At the DFT-r2SCAN level, Al3 Mg2 in R$\bar{3}$m shows a spectral extent of optical hyperbolicity of 0.00 eV and an absorptive part ε$_{2}$ of the interband dielectric function averaged from 800 to 2500 nm of 82.
According to DFT-PBEsol, rock salt ScSe in Fm$\bar{3}$m (+2% biaxial strain in the (001) plane) has an average volume per atom of 20.3 Å³ per atom. Measurements on unstrained ScSe (Fm-3m) find a volume of 20.09 Å³/atom (diffraction).
At the DFT-r2SCAN level, Al1 Rh1 U1 in P$\bar{6}$2m (+2.25% uniaxial strain along [0001], other dimensions held) shows a D(E) averaged from about 0.2 eV below to about 0.2 eV above E$_{F}$ of 0.935 states/eV per atom, a spin polarization ratio near the Fermi energy of 42.14 % and a maximum atom-resolved spin moment of 2.210 μB. Experiment gives unstrained Al1 Rh1 U1 (ZrNiAl type, P-62m) an ordered moment of 0.94 μB (for U, polarized neutron diffraction).
At the r2SCAN+U level, F1 Mn1 Na2 O4 P1 in P2$_{1}$/c shows an antiferromagnetic-to-paramagnetic transition temperature of 11 K, a mean-field ordering temperature of 31 K, a Weiss temperature of -31 K, a width of the magnon spectrum of 3.2 meV, a max. magnon speed of 1.3 km/s and a lowest magnon velocity of 0.52 km/s.